First-principles data

| formula | symmetry | case | measured | method | remark | cell volume per atom [Å³ per atom] |
|---|---|---|---|---|---|---|
| SrPb5Si2Cl4 | C2/m | - | - | HSE06 | - | 32.2 |
| Be2Mg2Se3Te | R3m | - | - | HSE06 | - | 23.0 |
| Li3NiIr5Zn | Cm | - | - | r2SCAN | - | 13.2 |
| AgPtPS2 | Cmc21 | - | - | r2SCAN | - | 18.4 |
| YInO3 | P63/mmc | - | YInO3 (P63cm): volume 13.86 Å³/atom (diffraction) | r2SCAN | - | 14.1 |
| Pb2IClF2 | P4/nmm | - | - | r²SCAN+rVV10 | - | 23.2 |
| PtN2 | Pa-3 | - | - | PET-MAD-S 1.6 (machine-learned potential) | - | 9.4 |
| MoCo4Al5 | P4/mmm | -2.4% biaxial strain in the (001) plane | - | PET-OMat-S (machine-learned potential) | - | 12.1 |
| RbCuWO4 | I-4 | - | - | AM05 | - | 19.5 |
| TaPt3 | P4/mmm | - | TaPt3 (Pmmn): volume 15.39 Å³/atom (diffraction) | PBEsol | - | 15.5 |
| 2H-BaNiO3 | P63/mmc | - | volume 13.20 Å³/atom (diffraction) | r²SCAN+U | - | 13.2 |
| TaWSSe3 | P3m1 | - | - | r²SCAN+D3(BJ) | - | 20.6 |
| CaIr2O5 | Cmc21 | - | - | r2SCAN | - | 11.4 |
| InAl2Sb3 | P-4m2 | - | - | r²SCAN+rVV10 | - | 30.9 |
| Ga4TeSe2S | P2/m | - | - | PET-MAD-S 1.6+D3(BJ) (machine-learned potential) | - | 25.1 |
| WMnFe4 | F-43m | - | - | r2SCAN | - | 12.6 |
| La2Ag3Sn6 | Cmcm | - | - | r2SCAN | - | 25.9 |
| CuAg7 | Fm-3m | +1% biaxial strain in the (100) plane | - | MACE-MPA-0 (machine-learned potential) | - | 17.6 |
| CuZn2Ga8 | C2/m | - | - | r2SCAN | - | 17.6 |
| Nb5Ir7 | Pmm2 | - | - | r2SCAN | - | 15.6 |
| Tl4MnRu3O14 | R-3m | - | - | r2SCAN | - | 11.9 |
| Ni6SnSb | P-3m1 | 2/2 superlattice | - | r2SCAN | - | 12.6 |
| full-Heusler TiCo2Sn | - | -1.5% isotropic strain within the (110) plane | unstrained TiCo2Sn (Fm-3m): volume 14.02 Å³/atom (diffraction) | LDA | doubtful | 13.0 |
| Ca3MgZn | Cmcm | - | - | r2SCAN | - | 30.7 |